Formula; Symmetry; experimental value; Theory; Result
C12H22CoO6; P-1; -; HSE06; calculated min. direct gap 3.75 eV
Cs2NiCdH6; #225; -; HSE06; "calculated min. direct gap 2.36 eV; calculated band gap including spin-orbit coupling 2.30 eV"
Ti2I3Br3; #189; -; HSE06; "calculated min. direct gap 2.26 eV; calculated band gap including spin-orbit coupling 2.23 eV"
PtO2; #186; PtO2 (P-3m1): band gap = 1.8 eV (nanostructure, quoted from Jin et al.); r2SCAN+rVV10; "calculated min. direct gap 2.31 eV; calculated band gap including spin-orbit coupling 1.69 eV"
monoclinic SrBiO3; -; -; GW (G0W0 from r2SCAN); "calculated min. direct gap 2.12 eV; quasiparticle renormalization factor Z at the VBM 0.73; QP weight at the CBM 0.76; calculated band gap including spin-orbit coupling 1.20 eV; calculated lowest direct bandgap including spin-orbit interaction 2.03 eV"
stibnite Sb2S3; #62; smallest direct gap = 1.72 eV (single crystal, direct, optical absorption); HSE06; calculated min. direct gap 1.96 eV
CuSi2P3; #9; -; HSE06; "calculated min. direct gap 0.98 eV; ρ_calc 3.28 g/cm3; E_hull (compound itself excluded from the hull) -81 meV per atom"
NaSrAuSe2; #13; -; HSE06; "calculated min. direct gap 3.33 eV; calculated band gap including spin-orbit coupling 2.84 eV; calculated lowest direct bandgap including spin-orbit interaction 3.18 eV"
MgZnNi4O8; #12; -; r2SCAN+U; calculated min. direct gap 0.85 eV
MgCdS2; #12; -; r2SCAN; calculated min. direct gap 1.80 eV
Na2LiSrBr5; #36; -; HSE06; "calculated min. direct gap 5.07 eV; calculated band gap including spin-orbit coupling 4.95 eV; calculated lowest direct bandgap including spin-orbit interaction 4.95 eV"
CsK3Tl2Cl6; #12; -; r2SCAN+rVV10; "calculated min. direct gap 4.41 eV; calculated band gap including spin-orbit coupling 4.17 eV"
Cs2CaBr4; I4/mmm; -; HSE06; calculated min. direct gap 5.64 eV
LiGaUCl6; #163; -; HSE06; calculated min. direct gap 2.95 eV
Li2FeSnO4; #15; -; HSE06; "calculated min. direct gap 2.11 eV; calculated band gap including spin-orbit coupling 2.11 eV"
Sr4GeSe5; #79; -; HSE06; "calculated min. direct gap 3.26 eV; calculated band gap including spin-orbit coupling 2.97 eV"